{"formula": "R-3m MgAl2Se4(0001) on R-3m NaErS2(10-11), fit 2", "xc": "r2SCAN+rVV10 with HSE06 band edges", "remark": "4f levels left out", "hole barrier from MgAl2Se4 into NaErS2 [eV]": 0.344, "electron barrier from NaErS2 into MgAl2Se4 [eV]": -0.836}
{"formula": "Cs2Ca2P6O18·2H2O", "sg": "P21/c", "xc": "r2SCAN with spin–orbit coupling", "valence-band spin-splitting energy [meV]": 0.00, "valence-band linear Rashba/Dresselhaus spin-splitting coefficient [eV Å]": 0.00, "conduction-band spin splitting [meV]": 0.00, "spin-splitting coefficient αCB [eV Å]": 0.00}
{"formula": "Sr-Ag compound Sr3Ag11", "sg": "Immm", "xc": "DFT-r2SCAN", "450 nm reflectance [%]": 67, "550 nm reflectance [%]": 72, "633 nm reflectance [%]": 76, "650 nm reflectance [%]": 76}
{"formula": "SSe7Sn3Ta", "sg": "Pm", "case": "2D sheet, layer number N = 1", "xc": "BEEF-vdW", "cleavage energy Ecl [J/m^2]": 0.2}
{"formula": "FeIr", "sg": "Cm", "xc": "DFT-r2SCAN", "resistivity–mean free path product along the worst axis [×10⁻¹⁶ Ω m²]": 40.0}
{"formula": "lutetium manganite (LuMnO3)", "sg": "P63cm", "xc": "r2SCAN+rVV10", "ΔEf [eV/atom]": -3.1}
{"formula": "CsRbB2Cl8", "sg": "P-3", "xc": "r2SCAN+rVV10", "cesium electric field gradient (Vzz) [×10²¹ V/m²]": 5.35, "asymmetry parameter of the electric field gradient at Cs": 0.00, "unsigned quadrupole coupling constant (QCC) of Cs [MHz]": 0.444, "highest Cs NQR frequency [MHz]": 0.095, "rubidium electric field gradient (Vzz) [×10²¹ V/m²]": -0.71, "asymmetry parameter of the electric field gradient at Rb": 0.00}
{"formula": "Yb-Mg-Bi compound YbMg2Bi2", "sg": "P-3m1", "case": "positive charge carriers (holes)", "xc": "r2SCAN with spin–orbit coupling", "remark": "The undoped crystal's own electrons and holes change the coefficient by 10 μV/K or more up to 10²¹ per cm³ at 300 K, up to 10²¹ at 600 K and up to 10²¹ at 900 K, and the second set's often at heavier doping and lower temperature too. Those values, of which some even have their sign reversed, hang on the overlap, and on giving electrons and holes the same relaxation time. r2SCAN can close a real gap; The holes are so heavy that they may hop rather than move in bands, which the calculation assumes", "S (900 K, doping 1e+18 cm⁻³) [μV K⁻¹]": -93, "S (900 K, doping 1e+19 cm⁻³) [μV K⁻¹]": -93, "S (900 K, doping 1e+20 cm⁻³) [μV K⁻¹]": -94, "S (900 K, doping 1e+21 cm⁻³) [μV K⁻¹]": -106}
{"formula": "Mg3TaN3 (magnesium tantalum nitride)", "sg": "Cmcm", "case": "+2% isotropic strain within the (100) plane", "xc": "MACE-MPA-0 (machine-learned potential)", "min. optical phonon freq. at Γ (imag. as negative) [cm⁻¹]": 24.84}
{"formula": "dilithium oxalate (Li2C2O4)", "sg": "P21/c", "case": "n-type conduction", "xc": "HSE06 with spin–orbit coupling", "S (300 K, doping 1e+18 cm⁻³) [μV K⁻¹]": -709, "S (300 K, doping 1e+19 cm⁻³) [μV K⁻¹]": -511, "S (300 K, doping 1e+20 cm⁻³) [μV K⁻¹]": -312, "S (300 K, doping 1e+21 cm⁻³) [μV K⁻¹]": -119}
{"formula": "Ru2SbTe3", "sg": "Pm", "xc": "DFT-r2SCAN", "electronic density of states N(EF) with SO coupling [per eV per atom]": 0.28}
{"formula": "Ti4Co4Si7 (titanium cobalt silicide)", "sg": "I4/mmm", "xc": "DFT-r2SCAN", "shear modulus G [GPa]": 133, "Young's modulus [GPa]": 325, "Poisson ratio": 0.23, "density ρ [g cm⁻³]": 5.50, "B [GPa]": 199, "universal anisotropy index A^U": 0.04}
{"formula": "RhPtAg", "sg": "P4/nmm", "xc": "DFT-r2SCAN", "Rh 4d projected DOS at the Fermi level (states/eV per Rh atom)": 1.41, "Pt 5d projected DOS at the Fermi level (states/eV per Pt atom)": 0.63, "Ag 4d projected DOS at the Fermi level (states/eV per Ag atom)": 0.052}
{"formula": "AlB2-type chromium diboride", "sg": "P6/mmm", "xc": "B3LYP", "single-crystal elastic constant C33 [GPa]": 376, "single-crystal elastic constant C44 [GPa]": 139, "single-crystal elastic constant C66 [GPa]": 256, "experiment": "C33 = 343.3 GPa (single crystal, 300 K, rectangular parallelepiped resonance), C44 = 143.1 GPa (single crystal, 300 K, rectangular parallelepiped resonance), C66 = 233.2 GPa (single crystal, 300 K, rectangular parallelepiped resonance)"}
{"formula": "C2HAgN4O2", "sg": "P21/c", "xc": "r2SCAN+rVV10", "shear modulus G [GPa]": 9.2, "Young's modulus [GPa]": 24.9, "Poisson ratio": 0.35, "density ρ [g cm⁻³]": 3.38, "B [GPa]": 23.7, "universal anisotropy index A^U": 4.0}
{"formula": "B20 chromium monogermanide", "case": "P = 3 GPa", "xc": "DFT-HSE06", "remark": "doubtful", "V/N [Å3/atom]": 14}